Reported measurements

TiN (Fm-3m, powder, 298 K): Molar volume (per mole of Ti) at 298 K of rock-salt TiN with C on 39.4% and N on 59.4% of the anion sites, up from 11.48 cm3/mol for nearly pure TiN by measurement -> value 11.75 cm3/mol
Fe (Im-3m, 296 K): Molar volume change of iron at the pressure-induced bcc to hcp transformation at 130 kbar and 23 degC, V(hcp) minus V(bcc); negative means contraction by measurement -> value -0.34 cm3/mol
Xe (Fm-3m, 295 K): Molar volume of fcc xenon compressed to 32 GPa at room temperature (the volume itself, not a change) by measurement -> value 16.3 cm3/mol